DFT results

Be₂PoTe [I-42d], antimony replacing tellurium (SbTe) | the study of a defect (r²SCAN, against HSE06's band edges) | defect's formation energy in mid-gap, under the growth that favours it: 0.27 eV
LaAgAu intermetallic [P-6m2] | r2SCAN | reflectance (450 nm): 54 % | reflectance (550 nm): 55 % | reflectance (633 nm): 64 % | reflectance (650 nm): 68 %
AlB2-type YB₂, sodium replacing yttrium (NaY), substitution level 1/8 | r2SCAN | reflectance at 589 nm: 42.75 % | refractive index at 589 nm: 2.478 | extinction coefficient at 589 nm: 2.284 | refractive index at 193 nm: 2.294 | extinction coefficient at 193 nm: 1.440
AlB₂N₂P [I-4m2], at a pressure of 10 GPa | PBEsol (remark: doubtful) | lattice thermal conductivity along the c axis at 300 K: 93.37 W/(m K)
Al₅C₃N [P6₃mc] | r2SCAN | theoretical band gap: 1.1 eV; vs measured: Al5C3N (alloy, P63/mmc): band gap 2.2 eV
4H-ZnS | r2SCAN | compliances at 0 K (S11 + S12): 6.28 1/TPa | compliances at 0 K (S13): -1.88 1/TPa | compliances at 0 K (S33): 7.95 1/TPa
ZrRh₄Zn₃ intermetallic [P4/mmm] | r2SCAN | energy of formation: -0.7 eV/atom
NiCu [Pm-3m] | PBEsol | density of states within about 0.2 eV of the Fermi level: 1.665 states/eV per atom | mean Fermi velocity: 1.793 10⁵ m/s | spin polarisation near the Fermi level: -39.17 % | largest spin moment on one atom: 0.166 μB
seifertite (SiO₂) [Pbcn] | evGW@r²SCAN | theoretical smallest direct gap: 9.712 eV; vs measured: SiO2 (P42/mnm): optical gap 8.75 eV (single crystal, 290 K, optical absorption threshold)
NiIr3 [Pm-3m] | LDA | volume: 13 Å³/atom
Nb₃Mn₃Ge₂Si [P-62m] | r2SCAN | plasma frequency: 2.21 eV | rms Fermi velocity: 2.42 ×10⁵ m/s | resistivity times mean free path: 27.5 ×10⁻¹⁶ Ω m² | lowest plasma frequency: 2.04 eV | highest plasma frequency: 2.29 eV | resistivity times mean free path along best axis: 27.1 ×10⁻¹⁶ Ω m²
barium lanthanum aluminum sulfide (Ba₂LaAlS₅) [Cmc2₁], at a temperature of 300 K | r²SCAN+rVV10 | lattice thermal conductivity: 2.2 W/(m K) | isotopically pure lattice thermal conductivity: 2.3 W/(m K) | lattice thermal conductivity in 100 nm grains: 1.6 W/(m K) | lattice thermal diffusivity: 1.6 mm²/s | isochoric heat capacity: 1.40 MJ/(m³ K) | heat capacity weighted anharmonic linewidth percent of frequency: 1.7
orthorhombic PtSi [Pnma], -2% uniaxial strain along [001] | PBEsol | volume: 15 Å³/atom; vs measured: unstrained PtSi (Pnma): volume 14.79 Å³/atom (diffraction)
zinc tin selenide (Zn₂SnSe₄) [I-42m], at a temperature of 300 K | r²SCAN+rVV10 | cubic forces at classical thermal displacements percent of harmonic: 19 | four phonon percent of heat carrying phonons scattering: 10 | tunnelling percent of conductivity: 1
MgLaNS [P4/mmm] | PBEsol | bulk modulus: 98 GPa
scandium bismuth arsenide (Sc₃BiAs) [P4/nmm] | r2SCAN | theoretical band gap: 0.0 eV
C, Ar migration by the interstitial mechanism, diamond-cubic, charge 0 | RPA+ on r²SCAN's orbitals (remark: At the highest saddle the closed shell isn't the lowest electronic state) | migration barrier (in all three dimensions): 2.71 eV
strontium mercury neptunium bromide (SrHgNpBr₆) [P312] | r²SCAN+rVV10 | net moment: 0.3 μB/atom
MgCdSeS [I4₁md] | HSE06 | volume: 20 Å³/atom
barium tin oxide (BaSn₃O₄) [P-62c], (11-20) surface plane, a half-occupied layer of Sn termination above Sn, a half-occupied layer of O, O, a half-occupied layer of Sn and BaO, from the bulk band edges | r2SCAN | surface electron affinity: 3.0 eV
C₄H₈I₂N₄Zn [P2₁/c] | r²SCAN+rVV10 | electrons per atom (filled shells, H 1s): 0.6 | band centre from the valence band top (filled shells, H 1s): -5.57 eV | electrons per atom (filled shells, I 5p): 5.7 | band centre from the valence band top (filled shells, I 5p): -0.59 eV
InGaO₃ (0001) with a TaS₂ (0001) overlayer | r²SCAN+rVV10 (remark: this method failed a lab check: work of separation) | work of separation: 0.279 J/m²
HfAsSe [Immm] | r2SCAN | absorption of a small sphere in water (400 to 700 nm): 9.5 μm²/μm³ | absorption of a small sphere in water (700 to 1350 nm): 6.3 μm²/μm³
rubidium calcium vanadium fluoride (RbCaVF₆) [Imma] | r²SCAN+U | nearest neighbours (V–F): 1.91 Å | nearest neighbours (Ca–F): 2.20 Å | nearest neighbours (Rb–F): 2.91 Å